Computed values

Formula; Space group; System; Method; Remark; Result; expt.
PbZnSeTe; -; sheet; GLLB-SC; -; calculated min. direct gap 2.298 eV; -
InAlSe₃; Cmc2₁, no. 36; -1.5% biaxial strain in the (010) plane; r²SCAN+rVV10; -; calculated min. direct gap 1.836 eV; -
2H-tungsten diselenide; -; -1.5% uniaxial strain along [11-20]; HSEsol; -; calculated min. direct gap 2.011 eV; unstrained WSe2 (P63/mmc): smallest direct gap 1.69 eV (0 K, reflectance of the A exciton)
Pb4CdSe5; Immm; -; HSE06; -; calculated min. direct gap 1.119 eV; -
Sc2Te2Se; Immm; -; LAK; doubtful: the gap is so narrow that the bands may be crossed or inverted; calculated min. direct gap 0.621 eV; -
Sn5S2Se2Te; R3m; +1.6% biaxial strain in the (10-10) plane; GW (G₀W₀@r²SCAN); -; calculated min. direct gap 0.270 eV; -
ZrNH(1 1 0); F4̄3m, no. 216; 7.0 Å film; HSE06; -; calculated min. direct gap 2.549 eV; -
GaBN₂; P3m1, no. 156; -1% biaxial strain in the (0001) plane; QSGW; -; calculated min. direct gap 5.497 eV; -
rock-salt YN; Fm-3m; +1.5% biaxial strain in the (001) plane; HISS; -; "calculated min. direct gap 2.124 eV; E_strained − E_unstrained 7.532 meV atom⁻¹; average of the two in-plane principal stresses (tension taken as positive) 5.351 GPa"; unstrained YN (Fm-3m): smallest direct gap 1.45 eV (powder, optical absorption edge)
RnF3; P21/c; on the lattice of XeF3; r²SCAN+D3(BJ); -; calculated min. direct gap 3.211 eV; -
Rb₂PdH₂; I4/mmm, no. 139; -; HSE06; -; calculated min. direct gap 2.011 eV; -
Lu₂OSeF₂; R3̄m, no. 166; on the lattice of La2OSeF2; r²SCAN+rVV10; -; calculated min. direct gap 2.121 eV; -
PbFBr; Cmcm, no. 63; started as P21/m; HSE06; -; calculated min. direct gap 3.782 eV; -
CsScTe₂; R3̄m, no. 166; -; B3LYP; -; calculated min. direct gap 2.546 eV; -
Cs₄H₂ClBr; P2/m, no. 10; at 6 GPa; LAK; -; calculated min. direct gap 3.298 eV; -
GeSi3; P-6m2; -; HSE06; -; calculated min. direct gap 1.361 eV; -
Sr₆Bi₃IBr₂; C2/m, no. 12; +4.5% biaxial strain in the (001) plane, other dimensions held; HLE17; -; calculated min. direct gap 1.646 eV; -
downeyite (selenium(IV) oxide); -; -; HSE06+D3(BJ); -; "calculated min. direct gap 5.296 eV; median energy of optical transitions 8.534 eV"; -
Ti₃Ni₃PtBi₄; Cm, no. 8; -; GW (G₀W₀@r²SCAN); -; calculated min. direct gap 1.071 eV; -
monoclinic HfO2; P21/c; +2.25% shear strain between [001] and [010]; PBE0-1/3; -; calculated min. direct gap 7.261 eV; unstrained HfO2 (monoclinic, P21/c): smallest direct gap 5.61 eV (powder, 300 K, diffuse reflectance)
In4ZrTe4; P-1; +2% uniaxial strain along [001]; r2SCAN; doubtful: the gap is so narrow that the bands may be crossed or inverted; calculated min. direct gap 0.227 eV; -
ordered In₀.₈₇₅Al₀.₁₂₅Sb; Amm2, no. 38; -; HSE12; -; calculated min. direct gap 0.732 eV; -
gallium niobate(1 1 0); I4₁md, no. 109; 7.0 Å film; HSE06; -; calculated min. direct gap 4.622 eV; -
Cs3KAu2AsP; Pm; -; DD-r²SCANH; -; calculated min. direct gap 1.872 eV; -